Formula, Space group, Case, Method, Remark, Result, experiment
Cu5CdSn2Te4Se4, "P-42m, #111", -, DFT-r2SCAN, -, bulk elastic modulus 57 GPa, -
amorphous Al80Ge20 oxide, -, -, r2SCAN+rVV10, a learned potential made the glass, mass density ρm 3.57 g/cm³, -
Ba2PtAgZn, "P21/m, #11", -, DFT-r2SCAN, -, unscreened intraband plasma energy 2.64 eV; lowest of the three principal unscreened plasma energies 1.93 eV; lowest plasmon excitation energy 8.36 eV; quasi-static Q_LSPR (−ε1/ε2) at 633 nm 0.22; αs (opaque sample) 47 %; T_lum (film thickness 10 nm) 40 %, -
Ba2Cu2FeO6, R-3m, -, r2SCAN+U, -, magnetic moment at the Cu site -0.57 μB; magnetic moment at the Fe site 3.81 μB; magnetic moment at the O site -0.15 μB, -
RbZn4As2P, "P4/mmm, #123", -, DFT-r2SCAN, -, Vzz at the Rb nucleus -1.46 ×10²¹ V/m²; Rb quadrupolar asymmetry parameter ηQ 0.00; absolute value of the nuclear quadrupole coupling constant of rubidium 4.71 MHz; max. NQR freq. (Rb) 2.36 MHz; Vzz at the Zn nucleus -4.95 ×10²¹ V/m²; Zn quadrupolar asymmetry parameter ηQ 0.53, -
CrNb2Te2Se4, "P1, #1", -, r2SCAN+rVV10, -, dNN(Nb–Se) 2.59 angstrom; dNN(Cr–Te) 2.69 angstrom, -
Sr2SiS4, "Pnma, #62", -, DFT-r2SCAN, -, me* 0.72 m₀, -
Hf5Zn2Al, "I4/mmm, #139", on the lattice of Ti5Zn2Al, DFT (LDA), -, calculated band-gap energy 0.00 eV, -
1T-ZrTe2, "P-3m1, #164", "Pb-for-Zr substitution, 1 in 9", DFT-r2SCAN, doubtful: it includes the strain energy of another functional's geometry, substitutional energy 3.33 eV, -
IrAsTe, Pmn21, "neutral As vacancy, 24-atom cell, from the pure elements", DFT-HSE06, doubtful: it includes the strain energy of another functional's geometry, ΔEf 4.00 eV, -
CaIrGa, "Pnma, #62", 193Ir nuclear gamma resonance (NGR) spectrum, DFT-r2SCAN, -, Ir isomer shift δ (vs. Ir metal) 0.87 mm/s, -
MgGe(BO3)2, "R-3, #148", at 600 K, DFT-r2SCAN, -, cubic-to-harmonic force ratio in percent at classical thermal displacements 17; percentage of the inverse lifetime of heat-carrying phonons due to four-phonon collisions 7; coherences' conductivity κC as a percentage of total lattice thermal conductivity 6, -
C2H5N3OS, "P21/c, #14", -, r2SCAN+rVV10, -, energy above the convex hull 169 meV atom⁻¹; E_coh per atom 4.22 eV atom⁻¹; crystallographic density Dx 1.63 g/cm³, -
MgLaCuAu, "R3m, #160", on the lattice of MgLaPtAu, N12, -, N(E) within ~0.2 eV of EF 0.712 states/eV per atom; mean magnitude of the group velocity on the Fermi surface 4.580 10⁵ m/s, -
Rb2YAcSe4, "P2/m, #10", -, r2SCAN+rVV10, -, average atomic basin volume of rubidium from Bader analysis 29.1 Å3; average atomic basin volume of yttrium from Bader analysis 16.0 Å3; average atomic basin volume of actinium from Bader analysis 25.6 Å3; average atomic basin volume of selenium from Bader analysis 41.2 Å3, -
C15H21NO3, "P21, #4", -, r2SCAN+rVV10, -, energy above the convex hull 184 meV atom⁻¹; E_coh per atom 4.64 eV atom⁻¹; crystallographic density Dx 1.37 g/cm³, -
YSc3Pt4Sb4, P-43m, -, PET-OMAD-S (machine-learned potential), -, GH 55.21 GPa; Young's modulus (Voigt–Reuss–Hill average) 143.3 GPa; highest Γ-point phonon frequency of the simulation cell 241.5 cm^-1; energy relative to the composition-weighted average of YPtSb and ScPtSb in their F-43m forms 8.328 meV atom⁻¹; polycrystalline Poisson's ratio ν (Hill average) 0.298; polycrystalline P-wave velocity 4.473 km s⁻¹, -
Pd5SbSe2, I4/mmm, -, r2SCAN+rVV10, -, CIELAB lightness 81; a* (CIELAB colour) -3; CIE 1976 b* coordinate 2; chroma in the CIE L*a*b* colour space 4, -
Pd14CuAs, "Amm2, #38", -, DFT-r2SCAN, -, density of states at the Fermi energy 1.16 per eV per atom, -
β-HfNI, -, -, r2SCAN and r2SCAN+rVV10, -, high-frequency dielectric constant 6.35; ε_ionic 4.64; optical index n 2.52; birefringence 0.223; sub-gap reflectivity R 0.186; electronic polarizability αe 9.45 Å³ per formula unit, -
Pb2B2O5, P1, -, DFT-r2SCAN, signs depend on the cell's orientation, EO coefficient r51 -1.62 pm/V; EO coefficient r23 -1.27 pm/V; EO coefficient r63 -0.78 pm/V; EO coefficient r11 -0.75 pm/V; EO coefficient r21 0.68 pm/V; EO coefficient r52 -0.55 pm/V, -
Rb2HgNiF6, "Fm-3m, #225", -, r2SCAN+U shifted to the HSE06 gap, -, static refractive index n(0) 1.59; high-frequency dielectric constant 2.53; n(589 nm) 1.61; constringence 41; direct absorption onset at α = 1 μm⁻¹ 4.64 eV; calculated excess of the optical onset over the energy gap 1.12 eV, -
SrBi2O4, "C2/m, #12", +1% uniaxial strain along [001], r2SCAN+D3(BJ), -, maximum distance from Bi to its first-shell neighbors 2.276 angstrom; mean lateral strain ε_lat -0.118 %, -
NbOF3, "Cmcm, #63", p-type carriers, r2SCAN with spin–orbit coupling, -, 300 K Seebeck coefficient when doped to 1e+18 carriers per cubic centimeter 655 μV K⁻¹; 300 K Seebeck coefficient when doped to 1e+19 carriers per cubic centimeter 457 μV K⁻¹; 300 K Seebeck coefficient when doped to 1e+20 carriers per cubic centimeter 263 μV K⁻¹; 300 K Seebeck coefficient when doped to 1e+21 carriers per cubic centimeter 90 μV K⁻¹, -
Ba2GaSnP, "P21/m, #11", at 600 K, r2SCAN+rVV10, -, wavenumber below which vibrational modes carry 50% of the heat current 37 cm^-1; wavenumber below which vibrational modes carry 90% of the heat current 77 cm^-1, -
SrAgScSe3, Pnma, -, DFT-r2SCAN, -, dNN(Ag–Se) 2.60 angstrom; dNN(Sc–Se) 2.70 angstrom; dNN(Sr–Se) 3.10 angstrom, -
Ba2NF, "R-3m, #166", -, evGW0@r2SCAN, -, calculated band-gap energy 2.03 eV, -
columbite-type CaNb2O6, -, -, "PET-OMat (a learned potential that was trained on PBE), at its own relaxed structure and not DFT's", -, enthalpy of formation -2.77 eV atom⁻¹, "formation enthalpy = -2664 kJ/mol (powder, 298.15 K)"
La2BiCuS5, Pnma, -, DFT-r2SCAN, without LO-TO splitting, highest Γ-point phonon frequency 323 cm^-1, -
Hf5P6, "C2/m, #12", -, DFT-r2SCAN, -, 5d orbital population per Hf atom (occupied states) 3.0; 3p orbital population per P atom (occupied states) 3.8; normalized first moment of the occupied P 3p projected density of states about EF -3.56 eV, -
Ba2NdInS5, "Cmc21, #36", -, r2SCAN+rVV10, -, "conduction-band density-of-states effective mass 0.36 m₀; conduction band effective density of states Nc at room temperature 5.3e+18 cm^-3; E_CB2 − E_CB1 0.32 eV; valence-band hole effective mass 1.2 m₀; m*_DOS,h 1.5 m₀; Nv at room temperature 4.7e+19 cm^-3", -
calcium-ferrite-type CaGa2O4, "Pnma, #62", p-type carriers, r2SCAN with spin–orbit coupling, -, 600 K Seebeck coefficient when doped to 1e+18 carriers per cubic centimeter 833 μV K⁻¹; 600 K Seebeck coefficient when doped to 1e+19 carriers per cubic centimeter 634 μV K⁻¹; 600 K Seebeck coefficient when doped to 1e+20 carriers per cubic centimeter 436 μV K⁻¹; 600 K Seebeck coefficient when doped to 1e+21 carriers per cubic centimeter 240 μV K⁻¹, -